r²SCAN run on CaSF (Cmce), 600 K finished: frequency below which heat is carried in 100 nm grains (50%) = 95 cm-1, frequency below which heat is carried in 100 nm grains (90%) = 207 cm-1
SCAN+rVV10 run on Co7Ge (Fm-3m) finished: magnetic moment = 1.39 μB/atom
HSE run on Cd4MnSeTe4 (R3m) (remark: not the ground state) finished: magnetic moment = 0.50 μB/atom
r²SCAN run on MgTiPdAu (F-43m) finished: elastic constant (C11) = 164 GPa, elastic constant (C12) = 119 GPa, elastic constant (C44) = 64.4 GPa
r2SCAN+rVV10 run on Ba2Au3ZnSb4 (P-4m2) finished: unscreened plasma energy of free electrons = 4.04 eV, least unscreened plasma energy over polarisations = 1.90 eV, lowest plasmon = 11.26 eV, sunlight absorbed by an opaque piece = 47 %, daylight through a 10 nm film = 28 %, width of hyperbolic range = 0.00 eV
r2SCAN+U run on Rb2KUCl6 (C2/m) finished: electrons per atom (filled shells, Rb 4p) = 6.0, band centre from the valence band top (filled shells, Rb 4p) = -11.82 eV, electrons per atom (filled shells, K 3p) = 6.0, band centre from the valence band top (filled shells, K 3p) = -14.16 eV, electrons per atom (filled shells, U 6d) = 1.7, electrons per atom (filled shells, U 5f) = 3.2
r2SCAN+U and HSE06 run on MnIn2GaO6 (P1) finished: electronic permittivity = 4.52, ionic permittivity = 10.1, refractive index = 2.13, birefringence = 0.154, reflectance below the gap = 0.130, electronic polarisability = 14.5 Å³ per formula unit
r²SCAN run on NaCu2Te2 (P-3m1) finished: nearest neighbours (Cu–Te) = 2.58 Å, nearest neighbours (Na–Te) = 3.21 Å
r2SCAN+U run on FrLiWO4 (I-4) finished: field gradient Vzz (Fr) = 0.57 ×10²¹ V/m², field gradient's asymmetry (Fr) = 0.00, field gradient Vzz (Li) = 0.02 ×10²¹ V/m², field gradient's asymmetry (Li) = 0.00, quadrupole coupling size (Li) = 0.019 MHz, highest NQR line (Li) = 0.010 MHz
r²SCAN run on melilite-type Eu2MgSi2O7 finished: magnetic moment = 1.17 μB/atom [experimental value: saturation moment per atom = 1.1 μB (powder, M(H) up to 9 T at 1.8 K)]
r²SCAN run on Sc4N2Se3 (C2/m), at 300 K finished: lattice thermal conductivity within one 100 nm grain (a) = 3.0 W/(m K), lattice thermal conductivity within one 100 nm grain (b) = 5.2 W/(m K), lattice thermal conductivity within one 100 nm grain (c) = 3.2 W/(m K)
GGA-PBEsol run on NbMoCo (I4mm) finished: lowest optical phonon at the zone centre (negative if imaginary) = 132.5 cm⁻¹